DFT results

Within r2SCAN+U+rVV10, Ra2Cu2O5 [Pna21] is found to have a volume of 17 Å^3/atom.

Within r2SCAN meta-GGA, V3As2 [P4/m] is found to have a μ0M of 0.15 T and a spin polarization ratio at the Fermi level of 25 %.

Within r2SCAN meta-GGA, YLiSe2 [P-3m1] is found to have a calculated energy gap of 2.0 eV.

Na3LiCuTeO6 [C2] was studied in r2SCAN meta-GGA, where its calculated Eg^dir equals 1.32 eV and its bandgap calculated with spin–orbit coupling (SOC) equals 1.25 eV.

Within r2SCAN meta-GGA, the (001) MgAl2Ta2O9 surface [Cc] (remark: may be polar) is found to have a surface energy γ of 1.5 J m⁻².

Within r2SCAN meta-GGA, TiSiO4 (titanium orthosilicate) [P2_1] is found to have a volume of 17 Å^3/atom.

Measurements on TiTe2 (P-3m1) find a band gap of 0 eV (metallic, no gap). Within HSE06 hybrid DFT, TiTe2 [P63mc] is found to have a calculated energy gap of 0.0 eV.

MgGa2Br2Cl6 [P-3] was studied in r2SCAN+rVV10 shifted to the HSE06 gap, where its energy at which direct absorption first reaches 1 per micrometre equals 4.89 eV, its calculated excess of the optical onset over the energy gap equals 0.30 eV, its energy at which direct absorption first reaches 10 per micrometre equals 6.08 eV, its direct contribution to the absorption coefficient at 589 nm equals 0.00 per μm and its ideal solar cell efficiency η (thickness L = 0.5 μm, direct absorption) equals 0.0 %.

Ta4FeSi3 [I4/mcm] was studied in r2SCAN meta-GGA, where its calculated energy gap equals 0.0 eV.

Within PBEsol+DMFT, Mn3PtAs [P-4m2] is found to have a calculated energy gap of 0.0 eV.

K2ThW3O12 [R-3m] was studied in r2SCAN meta-GGA, where its enthalpy of formation equals -2.6 eV per atom.

TaO2 (tantalum dioxide) [I4_1/amd] was studied in WC (remark: doubtful: it includes the strain energy of another functional's geometry), where its enthalpy of formation equals -2.6 eV per atom.

Within r2SCAN meta-GGA, YSc2CBi [P4/mmm] is found to have a first-neighbor distance r(Sc–C) of 2.30 Å, a first-neighbor distance r(Y–C) of 2.45 Å and a first-neighbor distance r(Y–Bi) of 3.25 Å.

LaCr4C4 [I4/m] was studied in r2SCAN meta-GGA, where its 11 component of the elastic stiffness tensor in Voigt notation equals 256 GPa, its 12 component of the elastic stiffness tensor in Voigt notation equals 110 GPa, its 13 component of the elastic stiffness tensor in Voigt notation equals 145 GPa, its 33 component of the elastic stiffness tensor in Voigt notation equals 290 GPa, its 44 component of the elastic stiffness tensor in Voigt notation equals 124 GPa and its 66 component of the elastic stiffness tensor in Voigt notation equals 103 GPa.

Hf3TiC2S2 [P-3m1] was studied in SevenNet-l3i5 (machine-learned potential), where its volume equals 14 Å^3/atom.

Within HSE06 hybrid DFT, HfZr3Sb2P2 [P3m1] (-0.5% (10-10) biaxial strain) is found to have a volume of 21 Å^3/atom.